Crystal	Space group	System	Method	Remark	Result	measured
monoclinic FeF₂·2H₂O	C2/m	-	r²SCAN+U+rVV10	-	effective electron mass in the c direction 0.67 m_e; electron effective mass along b 0.69 m_e; effective mass of electrons normal to the (100) plane 0.76 m_e	-
cubic La₁₂Ni₆Sb (lanthanum nickel antimonide)	Im3̄	-	DFT (r2SCAN)	-	V_zz(La) -5.71 ×10²¹ V/m²; η_Q(La) 0.32; absolute value of the nuclear quadrupole coupling constant of lanthanum 28.5 MHz; highest La NQR frequency 6.04 MHz; V_zz(Ni) 7.09 ×10²¹ V/m²; η_Q(Ni) 0.47	-
TiV2Ru	Immm	-	DFT (r2SCAN)	-	V_zz(Ti) -1.46 ×10²¹ V/m²; η_Q(Ti) 0.95; absolute value of the nuclear quadrupole coupling constant of titanium 8.70 MHz; highest Ti NQR frequency 1.68 MHz; V_zz(V) -1.14 ×10²¹ V/m²; η_Q(V) 0.81	-
triclinic Na₄CoO₄ (sodium cobalt oxide)	P1̄	(101̄) face, top layer Na, then NaO	r²SCAN+U	-	Na surface-atom displacement along the outward normal, referenced to the slab center -0.41 Å	-
Ta2W	I4/mmm	(001) surface, 4.9 Å film	DFT (PBEsol)	-	surface energy σ 3.00 J/m²	-
tetragonal Be4 Se1 Te3	P4̄m2	at 2 GPa	DFT (PBEsol)	-	lowest zone-centre optic mode frequency (negative when imaginary) 76.12 cm⁻¹; Tr(κ_L)/3 at room temperature 50.59 W m-1 K-1; lattice contribution to the thermal conductivity normal to the c axis at room temperature 55.23 W m-1 K-1; κ_L along the c axis at room temperature 41.29 W m-1 K-1; isotropic average of the lattice thermal conductivity tensor at room temperature in the absence of isotopic disorder 76.28 W m-1 K-1	-
AcH3F6	R3m	-	DFT (r2SCAN)	-	E_f -2.79 eV atom⁻¹	-
monoclinic Li₂Tl₃NpSe₆ (lithium thallium neptunium selenide)	C2/m	-	r²SCAN+rVV10	-	average volume per atom 25.2 Å3/atom	-
orthorhombic Rb₂CoO₃ (rubidium cobalt oxide)	Cmce	-	r²SCAN+U	-	incompressibility 37 GPa	-
tetragonal intermetallic MoPd₅Au₄	P4/mmm	-	DFT (r2SCAN)	-	L* 82; CIELAB a* (+ red, − green) 2; b* coordinate in CIELAB colour space 4; metric chroma C*_ab 4	-
β-gallium monosulfide	P6₃/mmc	-	r²SCAN+D3	-	longitudinal sound speed 4.11 km s⁻¹; v_T 2.41 km s⁻¹; θ_D 258 K	Debye temperature = 215 K (hexagonal)
PtSn on 4H-SiC(000-1)	-	-	DFT (r2SCAN)	-	interfacial energy σ 1.33 J/m²	-
Y8SnGe5	I-4	-	DFT (r2SCAN)	-	E_f -0.98 eV atom⁻¹	-
HoTe(100) (Fm3̄m)/W(100) (Im3̄m), lattice match 3	-	-	r²SCAN+rVV10	-	work of separation per unit area 3.34 J/m²; minimum distance across the interface d_min 2.88 Å; contact potential difference Φ(HoTe) − Φ(W) -1.53 eV	-
monoclinic Al₂(SO₄)(OH)₃Cl·6H₂O	C2/c	-	r²SCAN+rVV10	-	incompressibility 47 GPa	-
tetragonal La₂Rh₃CuAs₄ (lanthanum rhodium copper arsenide)	P4̄m2	-	DFT (r2SCAN)	-	electronic DOS at the Fermi energy 0.42 per eV per atom	-
orthorhombic BiInWO₆ (bismuth indium tungsten oxide)	Pca2₁	-	r²SCAN+rVV10	-	average volume per atom 12.8 Å3/atom	-
monoclinic Rb₂HgI₄ (rubidium mercury iodide)	P2₁/m	-	r²SCAN+rVV10	-	E_f -1.14 eV atom⁻¹	-
tetragonal Ge1 N4 Si1 Zn2	I4̄	point defect V_Si	hybrid DFT (HSE06)	further charges may be stable	trap level E_t − E_v (4+/2+) 0.56 eV; trap depth E_c − E_t (4+/2+) 3.44 eV; trap level E_t − E_v (2+/+) 1.31 eV; trap depth E_c − E_t (2+/+) 2.69 eV; trap level E_t − E_v (+/0) 2.01 eV; trap depth E_c − E_t (+/0) 1.99 eV	-
orthorhombic intermetallic ZrPd₆In₅	Immm	-	DFT (r2SCAN)	-	avg. Bader vol. (Zr) 13.2 Å3; avg. Bader vol. (Pd) 19.0 Å3; avg. Bader vol. (In) 16.9 Å3	-
monoclinic iron titanium trioxide	Cc	-	r²SCAN+U	-	average volume per atom 10.5 Å3/atom	FeTiO3 (R-3): volume = 10.53 Å³/atom (diffraction)
rhombohedral RaGa₂Br₆ (radium gallium bromide)	R3	-	r²SCAN+rVV10	-	theoretical E_g 3.59 eV	-
monoclinic Zr₂Rh₂BiSb (zirconium rhodium bismuth antimonide)	Pm	-	r²SCAN + SOC	-	r2SCAN band gap with spin-orbit coupling 1.13 eV	-
monoclinic F2 O1 Si1	P2₁	-	r²SCAN+rVV10	-	Si phonon band center 611 cm⁻¹; O phonon band center 547 cm⁻¹; F phonon band center 347 cm⁻¹	-